DFT results

Compound & Symmetry & Case & measured & Method & Remark & Result \\
\hline
Ti2NbSb2 & Cmc21 & - & - & r²SCAN & - & hull distance 91 meV/atom; E_coh per atom 4.60 eV atom⁻¹; Fermi-level density of states 0.79 per eV per atom; Sommerfeld parameter γ from the bare DOS at E_F 9.35 mJ/(mol K²); density 7.06 g/cm3; ΔH_f (incl. SOC) -0.423 eV atom⁻¹ \\
Sc2TiZnN & P4/mmm & -4.5% uniaxial strain along [001], other dimensions held & - & PBEsol+DMFT & - & electronic heat capacity coefficient 7.555 mJ/(mol K²) \\
TaMo3Ni2 & Fmm2 & - & - & PBEsol+DMFT & - & electronic heat capacity coefficient 17.376 mJ/(mol K²) \\
V & Im-3m & - & linear thermal expansion coefficient 8.4 10⁻⁶/K (298 K), Grüneisen parameter 1.29 (at normal volume (V/V0 = 1)), heat capacity 24.9 J/(mol K) (bcc, 293 K), standard entropy 28.9 J/(mol K) (298.15 K, evaluated compilation) & r²SCAN & - & average linear thermal expansion coefficient at 300 K 8.119 10⁻⁶/K; overall Grueneisen parameter (T = 300 K) 1.549; C_p at 300 K 24.65 J/(mol K); 298.15 K entropy 30.68 J/(mol K) \\
CrMn6SnN2 & P4/mmm, #123 & - & - & r²SCAN & - & hull distance 37 meV/atom; E_coh per atom 3.88 eV atom⁻¹; Fermi-level density of states 0.43 per eV per atom; Sommerfeld parameter γ from the bare DOS at E_F 10.2 mJ/(mol K²); density 6.66 g/cm3; ΔH_f (incl. SOC) -0.309 eV atom⁻¹ \\
MoMnCo6 & Amm2, #38 & - & - & PBEsol+DMFT & - & electronic heat capacity coefficient 79.688 mJ/(mol K²) \\
SrScO2 & P21/m, #11 & - & - & PET-MAD, harmonic, at constant volume, on a structure that the potential relaxed and DFT didn't & - & harmonic heat capacity at 298 K by a learned potential 82.0 J/(mol K) \\
LaSb3O9 & Cmcm, #63 & - & - & r²SCAN & - & entropy of lattice vibrations at 50 K 16 J/(mol K); entropy of lattice vibrations at 100 K 58 J/(mol K); entropy of lattice vibrations at 200 K 155 J/(mol K); entropy of lattice vibrations at 298 K 240 J/(mol K); entropy of lattice vibrations at 600 K 430 J/(mol K); entropy of lattice vibrations at 1000 K 586 J/(mol K) \\
Sb2Po2Se & R-3m, #166 & - & - & r2SCAN+rVV10 & - & E_coh per atom 2.77 eV atom⁻¹; Fermi-level density of states 0.001 per eV per atom; Sommerfeld parameter γ from the bare DOS at E_F 0.015 mJ/(mol K²); density 7.64 g/cm3; ΔH_f (incl. SOC) -0.098 eV atom⁻¹ \\
La5RuGe2 & Pbam, #55 & - & - & r²SCAN & - & hull distance 11 meV/atom; E_coh per atom 4.93 eV atom⁻¹; Fermi-level density of states 0.83 per eV per atom; Sommerfeld parameter γ from the bare DOS at E_F 15.68 mJ/(mol K²); density 6.76 g/cm3 \\
CuSn with zinc occupying 3 out of 10 tin sites & - & - & - & r²SCAN & it fails the test of stability & relative volume of formation -0.75 %; formation energy (E_form) 0.0218 eV/atom; energy relative to competing phases 0.0905 eV/atom \\
Y3Ir2Pd & P4/mmm, #123 & - & - & r²SCAN & - & hull distance 13 meV/atom; E_coh per atom 6.01 eV atom⁻¹; Fermi-level density of states 0.38 per eV per atom; Sommerfeld parameter γ from the bare DOS at E_F 5.34 mJ/(mol K²); density 10.25 g/cm3; ΔH_f (incl. SOC) -0.871 eV atom⁻¹ \\
Ti5RhSb2 & I4/mcm, #140 & - & - & r²SCAN & - & hull distance 46 meV/atom; E_coh per atom 4.82 eV atom⁻¹; Fermi-level density of states 1.03 per eV per atom; Sommerfeld parameter γ from the bare DOS at E_F 19.44 mJ/(mol K²); density 6.80 g/cm3; ΔH_f (incl. SOC) -0.579 eV atom⁻¹ \\
TiVGe & P4/nmm, #129 & - & - & r²SCAN & - & hull distance 0.0 meV/atom; E_coh per atom 5.05 eV atom⁻¹; Fermi-level density of states 0.55 per eV per atom; Sommerfeld parameter γ from the bare DOS at E_F 3.87 mJ/(mol K²); density 6.32 g/cm3 \\
NaFe(SeO4)2 & C2/m, #12 & - & - & r2SCAN+U & - & heat capacity C_v at 50 K 43 J/(mol K); heat capacity C_v at 100 K 104 J/(mol K); heat capacity C_v at 200 K 180 J/(mol K); heat capacity C_v at 298 K 221 J/(mol K); heat capacity C_v at 600 K 271 J/(mol K); heat capacity C_v at 1000 K 288 J/(mol K) \\
MgCd2O3 & Cmc21 & - & - & r²SCAN & - & heat capacity C_v at 50 K 30.6 J/(mol K); heat capacity C_v at 100 K 57.0 J/(mol K); heat capacity C_v at 200 K 99.0 J/(mol K); heat capacity C_v at 298 K 121.2 J/(mol K); heat capacity C_v at 600 K 141.6 J/(mol K); heat capacity C_v at 1000 K 146.4 J/(mol K) \\